First-principles data

Li2Pd (space group P6/mmm) by DFT-r2SCAN → calculated band gap 0.00 eV
cubic Pd3Al7 (space group Im-3m) by DFT-r2SCAN → calculated band gap 0.00 eV
tetragonal BaWO4, on the r2SCAN structure by G0W0@r²SCAN → calculated band gap 7.42 eV
triclinic C18H10Cl2O2S2 (space group P-1), at 3 GPa by DD-r²SCANH → calculated band gap 2.51 eV; vs expt.: C18H10Cl2O2S2 (P-1) at ambient pressure: optical gap = 2.08 eV (295 K, optical spectroscopy)
cubic BiRhS (space group P213) by DFT-HSE06 → calculated band gap 0.95 eV
ZrPdPb (space group F-43m), on the lattice of TiPdPb by SOGGA11-X → calculated band gap 1.69 eV
rhombohedral KNa2RuCl6 (space group R3) by DFT-HSE06 → calculated band gap 2.19 eV
tetragonal ZrCrB (space group P4/nmm) by DFT-r2SCAN → calculated band gap 0.00 eV
C29H23OP (space group Cc), at 0.5 GPa by DFT (LDA) → calculated band gap 3.37 eV
monoclinic La4GeSb (space group P21/m) by DFT-r2SCAN → calculated band gap 0.00 eV
triclinic Ba24ZrMo7O48 (space group P1) by DFT-HSE06 → calculated band gap 2.08 eV
In6C3N2 (space group R-3m) by DFT-HSE06 → calculated band gap 0.00 eV
ZnGe0.125Si0.875P2 (space group I-42d), disordered solid solution by DFT-HSE06 → calculated band gap 1.99 eV
orthorhombic CsNaZrS3 (space group Cmcm) by r²SCAN+rVV10 → calculated band gap 2.12 eV
tetragonal SrCaSi (space group P4/nmm) by DFT-HSE06 → calculated band gap 0.85 eV
Sr2GaNbO6 (space group C2/m) by DFT-r2SCAN → calculated band gap 3.90 eV; vs expt.: Sr2GaNbO6 (I4/m): band gap = 3.8 eV (powder, diffuse reflectance)
Cr2GeVSe6 (space group R3) by DFT-HSE06 → calculated band gap 0.00 eV
tetragonal RbNaCu2F8 (space group I-4) by DFT-HSE06 → calculated band gap 3.58 eV
PbNpIrO6 (space group P-31c) by DFT-HSE06 → calculated band gap 1.44 eV
rhombohedral LaPdAg2 (space group R3m), on the lattice of LaPdCu2 by DFT-HSE06 → calculated band gap 0.00 eV
Mo2Si3C5 (space group R3m) by DFT-HSE06 → calculated band gap 0.00 eV
monoclinic LiCoFeO3 (space group C2) by DFT (LDA) → calculated band gap 0.00 eV
orthorhombic Mn2Fe3Pt2Ni (space group Pmm2) by PBEsol+DMFT (remark: not the ground state) → calculated band gap 0.00 eV
hexagonal KSrBe2(BO3)2F (space group P63/m) by DFT-HSE06 → calculated band gap 6.74 eV
cubic Sr3SbBr3 (space group Pm-3m) by r²SCAN+rVV10 → calculated band gap 1.83 eV
orthorhombic CdPt3O6 (space group Cmmm) by DFT-HSE06 → calculated band gap 1.21 eV
hexagonal Sn2CGe (space group P63mc), -3.6% biaxial strain in the (10-10) plane, other dimensions held by OFR2 → calculated band gap 0.00 eV
orthorhombic Cd4SeTeS2 (space group Amm2), +0.8% biaxial strain in the (100) plane by DFT-PBEsol → calculated band gap 0.20 eV
monoclinic Sr2Ag2Se3 (space group C2/m) by DFT-HSE06 → calculated band gap 1.77 eV
MgSc2VO6 (space group P1) by DFT-HSE06 → calculated band gap 2.99 eV
tetragonal Pd12Au3Ga (space group P4/mmm) by DFT-HSE06 → calculated band gap 0.00 eV
triclinic C4H14F6N8S2Si (space group P-1) by DFT-HSE06 → calculated band gap 4.33 eV